Calculated properties

GW (G0W0@PBE) run on hexagonal ordered Mg0.5Zn0.5O in P-6m2, -2% (0001) biaxial strain finished: calculated direct gap E_g,dir = 3.850 eV [lab value: Mg0.5Zn0.5O (alloy, P63mc): band gap 4.5 eV (film)]